Compound  Symmetry  System  experiment  Functional  Remark  Calculated energy gap [eV]
orthorhombic CaLaPdZn  Amm2  -  -  HSE06 hybrid DFT  -  0.00
tetragonal K3MnCl5  I4/mcm  -  -  DFT (PBEsol)  -  2.54
Cs2AgYI6  Fm-3m  -  -  HSE06 hybrid DFT  -  3.68
PtNi2  -  (010) film, about 11 Å thick  -  DFT-LDA  -  0.00
monoclinic CoPtAl2  P21  -  -  WC  -  0.00
tetragonal CsFeO2  I-42d  -  -  r²SCAN+U  -  3.68
monoclinic lithium aluminum amide  P21/c  -  -  r²SCAN+rVV10  -  3.93
monoclinic GdBr3·6H2O  P2/c  -  -  r²SCAN+rVV10  -  4.30
monoclinic Rb3Nd2AcSe6  C2/m  -  -  HSE06 hybrid DFT  4f levels left out  2.87
LaSeF  R-3m  on the lattice of LaSF  unstrained LaSeF (P4/nmm): band gap = 2.2 eV  CAM-B3LYP  -  6.11
cubic Sr4CrNb3O12  Im-3m  -  -  HSE06 hybrid DFT  -  0.00
NiPS  P213  -  -  HSE06 hybrid DFT  -  0.00